Simulation summary

At the HSE06 level, Ba₄Si₃GeN₈ in P4̄ shows a crystal density of 5.801 g/cm³, a mean nearest-neighbour (NN) spacing of 2.013 Å, a cell length a of 5.573 Å, a length of lattice vector c of 7.541 Å, a mean interatomic distance between silicon and its 4 nearest neighbouring atoms of 1.752 Å and a mean interatomic distance between germanium and its 4 nearest neighbouring atoms of 1.849 Å. At the r²SCAN+U level, TaTiO₄ in I4₁md shows a crystal density of 7.09 g/cm³ and an energy above the lowest-energy combination of other phases of -46 meV/atom. At the r²SCAN+rVV10 level, LiNaCsSb in P2₁/m shows a crystal density of 3.45 g/cm³, an energy above the lowest-energy combination of other phases of 16 meV/atom and an E_coh of 2.20 eV atom⁻¹. At the r2SCAN level, Ti2Co3CuGa2 in Pn-3m shows a crystal density of 7.85 g/cm³, an energy above the lowest-energy combination of other phases of 36 meV/atom, an E_coh of 4.56 eV atom⁻¹ and a DOS(EF) of 0.44 per eV per atom. At the r2SCAN level, Ni₄MgGe₆ in I4̄2m shows a crystal density of 6.89 g/cm³. According to r2SCAN, Mg₂YLa₆ in Fmmm has a crystal density of 5.14 g/cm³. At the r2SCAN level, cubic Laves phase Al₂Ca shows a crystal density of 2.46 g/cm³, an energy above the lowest-energy combination of other phases of -31 meV/atom, an E_coh of 3.45 eV atom⁻¹ and a DOS(EF) of 0.41 per eV per atom. In experiments on it, the density is 2.405 g/cm³ (X-ray density). At the r2SCAN level, PdFe₂Sb₆ in P2₁/c shows a crystal density of 8.09 g/cm³, an energy above the lowest-energy combination of other phases of 54 meV/atom, an E_coh of 3.26 eV atom⁻¹ and a DOS(EF) of 0.24 per eV per atom. According to r2SCAN, K3SbS4 in I-43m has a crystal density of 2.62 g/cm³, an energy above the lowest-energy combination of other phases of 7 meV/atom and an E_coh of 3.18 eV atom⁻¹. At the r²SCAN+rVV10 level, Ag2HgGeTe3Se in Cm shows a crystal density of 6.60 g/cm³, an energy above the lowest-energy combination of other phases of 27 meV/atom and an E_coh of 2.79 eV atom⁻¹. At the r2SCAN level, columbite-type zinc metavanadate shows a crystal density of 4.84 g/cm³, an energy above the lowest-energy combination of other phases of 11 meV/atom and an E_coh of 5.42 eV atom⁻¹. When ZnV2O6 (C2) is measured, the density is 4350 kg/m³. At the r²SCAN+rVV10 level, glassy Ga₁₉S₇Sb₂₄Se₅₀ (remark: a learned potential made the glass) shows a mass per unit volume of 4.949 g/cm³, an elastic modulus (E) of 26.679 GPa, an average number of nearest neighbors per atom of 2.863, a mean bond length ⟨d⟩ of 2.533 Å and an energy of formation ΔEf of -0.383 eV atom⁻¹. According to r2SCAN, Ti₂Sc₂O₇ in C2/m has a crystal density of 3.43 g/cm³ and an E_coh of 6.95 eV atom⁻¹. At the r2SCAN level, BeLa₂B₇ in Pmc2₁ shows a crystal density of 5.03 g/cm³, an energy above the lowest-energy combination of other phases of 39 meV/atom, an E_coh of 6.02 eV atom⁻¹ and a DOS(EF) of 0.21 per eV per atom. At the r2SCAN level, Ga₃Ru in P4₂/mnm shows a crystal density of 7.339 g/cm³, a mean nearest-neighbour (NN) spacing of 2.446 Å, a cell length a of 6.460 Å, a length of lattice vector c of 6.727 Å and an average distance from the Ru site to its 9 nearest neighbors of 2.554 Å. In the lab, Ga3Ru (P42/mnm) shows a = 6.473, c = 6.706 Å (diffraction). According to r2SCAN, Mg₂Sr Laves phase has a crystal density of 2.40 g/cm³, an energy above the lowest-energy combination of other phases of -40 meV/atom, an E_coh of 1.85 eV atom⁻¹ and a DOS(EF) of 0.67 per eV per atom.